Simulation summary

Within r2SCAN, CdZnO2 in Pna21 is found to have a modulus of rigidity of 26.9 GPa, an E-modulus of 75.4 GPa, a Poisson's ratio σ of 0.40, a calculated density of 6.29 g/cc, a bulk modulus of 127 GPa and an elastic anisotropy (universal index) of 0.05. Within r2SCAN, Tb2MgGe2 in P4/mbm is found to have a product of resistivity and electron mean free path along the least favourable axis of 47.4 ×10⁻¹⁶ Ω m². Within r2SCAN+rVV10, C10H8Cl2MnN2 in Pban is found to have an E_hull of 186 meV atom⁻¹, an energy of cohesion of 5.07 eV/atom and a calculated density of 1.88 g/cc. Electrons in BaGeN2 in Cmce was studied in r2SCAN + spin-orbit coupling, where its thermopower at 900 K for a doping level of 1e+18 cm⁻³ equals -564 μV/K, its thermopower at 900 K for a doping level of 1e+19 cm⁻³ equals -370 μV/K, its thermopower at 900 K for a doping level of 1e+20 cm⁻³ equals -205 μV/K and its thermopower at 900 K for a doping level of 1e+21 cm⁻³ equals -120 μV/K. Within r2SCAN, Co3Ir in Imm2 is found to have a first-neighbor distance r(Co–Co) of 2.49 angstrom and a shortest Co–Ir bond length of 2.53 angstrom. Within r2SCAN+rVV10, InPoI in P21/c is found to have a mean energy of the filled iodine 5p states measured from the valence band edge of -1.63 eV. Cr5Mn6Al in Cmmm was studied in r2SCAN, where its ⟨q_Bader⟩(Cr) equals 0.13 e, its ⟨q_Bader⟩(Mn) equals -0.15 e and its ⟨q_Bader⟩(Al) equals 0.27 e. Within r2SCAN with HSE06 band edges, a vacancy on the O sublattice (V_O) in antipolar orthorhombic ZrO2 (direct coordinates 0.13 0.71 0.37, Wyckoff symbol 8c) (remark: further charges may be stable) is found to have a 300 K emission peak width (FWHM) for capture of a VBM hole by the +1 charge state of 0.63 eV. Within r2SCAN, the ZrTiN2 (10-14) surface in R-3m (outermost layer ZrTiN2, subsurface ZrTiN2) is found to have an outward displacement of the outermost N atoms relative to the slab centre of 0.04 angstrom, an outward displacement of the outermost Zr atoms relative to the slab centre of -0.06 angstrom and an outward displacement of the outermost Ti atoms relative to the slab centre of -0.17 angstrom. Within r2SCAN + spin-orbit coupling, electrons in MgSeO4 in Cmcm is found to have a maximum S²σ/τ at 300 K of 3.0 ×10¹⁰ W/(m K² s), a maximum S²σ/τ at 600 K of 8.3 ×10¹⁰ W/(m K² s) and a maximum S²σ/τ at 900 K of 15 ×10¹⁰ W/(m K² s). Within r2SCAN, wurtzite CdTe is found to have a lowest ω_opt(Γ) (< 0 if imaginary) of 28.45 1/cm, a directionally averaged lattice thermal conductivity κL at 300 K of 5.151 W/(m·K), a lattice thermal conductivity perpendicular to the c axis at 300 K of 5.053 W/(m·K), a lattice thermal conductivity in the c direction at 300 K of 5.346 W/(m·K) and a lattice thermal conductivity (κxx + κyy + κzz)/3 at 300 K with one isotope per element of 5.229 W/(m·K). As measured, CdTe (F-43m) has a thermal conductivity of 7.5 W/(m K) (300 K) and a thermal conductivity of 0.06 W/(cm K) (300 K). Within r2SCAN, BaFeIrP2 in I-4m2 is found to have a density of states at the Fermi level with spin-orbit coupling of 0.69 per eV per atom. Within PET-OMat-S (machine-learned potential), VCuTe2 in P21/m is found to have a lowest ω_opt(Γ) (< 0 if imaginary) of 69.23 1/cm. Within HSE06, alpha-Ga2O3 in R-3c is found to have a double refraction at 193 nm calculated from HSE06 hybrid-functional bands of 0.063 and a 193 nm refractive index calculated with the HSE06 hybrid functional of 2.15. Within CHGNet 0.3.0 (machine-learned potential), stannite Cu2ZnGeS4 in I-42m (-1.5% biaxial strain in the (001) plane, other dimensions held) is found to have a lowest ω_opt(Γ) (< 0 if imaginary) of 43.72 1/cm. Within r2SCAN+U and HSE06, huntite-type SmFe3(BO3)4 (remark: signs depend on the cell's orientation) is found to have a piezoelectric stress constant (e11) of -0.98 C m⁻² and a piezoelectric stress constant (e14) of 0.35 C m⁻². Within PBEsol, CsYBiH in P3m1 is found to have a lowest ω_opt(Γ) (< 0 if imaginary) of 43.88 1/cm, an average high-frequency dielectric constant of 6.089, a static refractive index n(0) averaged over directions of 2.468 and a ne − no of -0.418. a-HfO2-SiO2-Ta2O5 (molar ratio 40.5:40.5:19) was studied in r2SCAN with HSE06's shift (remark: a learned potential made the glass), where its calculated E_Tauc equals 5.225 eV and its n at 633 nm equals 1.865. WC-type MoN was studied in OFR2, where its density of states within about 0.2 eV of the Fermi energy equals 0.549 states/eV per atom and its average band velocity magnitude at EF equals 6.244 10⁵ m/s. Within r2SCAN, SbAs3 in Pmmn is found to have a density of states at the Fermi level with spin-orbit coupling of 0.07 per eV per atom. A vacancy on the O sublattice (V_O) in gittinsite (CaZrSi2O7) (Wyckoff site 2b, x = 0, y = 0.23, z = 0.5, growth conditions minimizing the defect formation energy) was studied in r2SCAN with HSE06 band edges (remark: further charges may be stable), where its defect formation energy ΔHD,q (q = +2, EF = EV) equals -6.63 eV and its defect formation energy ΔHD,q (q = 0, EF = EV) equals 1.33 eV. Within r2SCAN, a neutral S vacancy in Ag2MgSnS4 in I-4 (S-rich) is found to have an E_f (unrelaxed) of 2.88 eV and a ΔM_tot of 0.0 μB. Within r2SCAN, KCuC2 in P42/mmc is found to have a lowest ω_opt(Γ) (< 0 if imaginary) of 47.72 1/cm. Within HSE06 + spin-orbit coupling, Cd2TeS in P-4m2 is found to have an intrinsic charge-carrier density (ni, 600 K) of 1.5e+14 cm^-3 and an intrinsic charge-carrier density (ni, 900 K) of 1.4e+16 cm^-3.